When Na3GaCr2O6 (C2/m) is calculated with r²SCAN+U, the mean Bader charge on sodium atoms is 0.86 e, the mean Bader charge on gallium atoms is 1.94 e, the mean Bader charge on chromium atoms is 1.83 e and the mean Bader charge on oxygen atoms is -1.36 e.
When rock-salt LaTe (Fm-3m) is calculated with r²SCAN, the mean atomic volume is 34 Å³/atom. Experimentally, it has a volume of 33.11 Å³/atom (diffraction).
When the (10-10) surface plane of ErHg3 (P63/mmc) (2 Hg termination above ErHg) is calculated with r²SCAN, the electron work function is 4.1 eV.
When LuNiO3 perovskite (P21/c) (at 600 K) is calculated with r²SCAN+U, the frequency at 50% cumulative lattice thermal conductivity for 100 nm grains is 72 cm⁻¹ and the frequency at 90% cumulative lattice thermal conductivity for 100 nm grains is 289 cm⁻¹.
We ran r²SCAN on GdEr4Al15 (R-3m) and found that its mean Bader basin volume V_Bader of Gd is 18.3 Å³, its mean Bader basin volume V_Bader of Er is 16.4 Å³ and its mean Bader basin volume V_Bader of Al is 19.5 Å³.
We ran PBEsol on Cs4ZnCdSb2H2 (Pm) and found that its mean Cd NN distance is 1.842 Å and its mean Zn NN distance is 1.685 Å.
We ran r²SCAN with HSE06 band edges on substitutional arsenic on the silicon site (As_Si) in chalcopyrite MgSiP2 (in the growth that favours it most) and found that its formation energy for E_F in the middle of the band gap is 1.00 eV.
When cubic HfO2(110) (distorted by relaxation)/Ti(0001) is calculated with r²SCAN+rVV10 (remark: it rests on a soft mode; an idealized interface; this method failed its lab check), the static (relaxed-ion) inverse interfacial capacitance is -0.3 m²/F and the additional equivalent oxide thickness (EOT) including ionic relaxation is -0.1 Å.
We ran HSE06 on C10H16N4O5 (C2/c) and found that its theoretical direct gap E_g^dir is 4.96 eV and its theoretical electronic band gap E_g with SOC included is 4.92 eV.
We ran r²SCAN+rVV10 on R-3m B13C2(0001) on F-43m AlAs(110) and found that its minimum interfacial distance is 2.03 Å.
When TiNbCrMnNi (P1) is calculated with r²SCAN, the magnetic moment per atom is 0.3 Bohr magnetons per atom.
When substitutional lanthanum on the calcium site (La_Ca) in CaGa2O4 (P21/c) (site 4e at -0.0 0.21 0.13, in the growth that favours it most) is calculated with r²SCAN with HSE06 band edges, the E_form at the VBM (q = +1) is -3.43 eV and the E_form at the VBM (q = 0) is 1.40 eV.
We ran r²SCAN on Mg2Sc2Pd3Pt9 (Fmm2) and found that its DOS within ~0.4 eV of E_F is 0.745 states/eV per atom and its ΔE vs. I4/mmm order is -0.220 meV atom⁻¹.
We ran r²SCAN on La2CuAu (Pmn21) and found that its daylight transmittance of a 10 nm film is 37 %, its spectral width of the hyperbolic regime is 0.00 eV and its average interband contribution to Im(ε) in the 800–2500 nm range is 48.
When CrTi3Te8 (R-3m) is calculated with r²SCAN+rVV10, the monolayer thickness t (top to bottom atomic plane) is 3.45 Å, the interlayer d-spacing of the bulk is 6.85 Å and the shortest interlayer contact is 4.06 Å.
We ran PBEsol on Y2NaAgS4 (Pm) and found that its static k value is 16.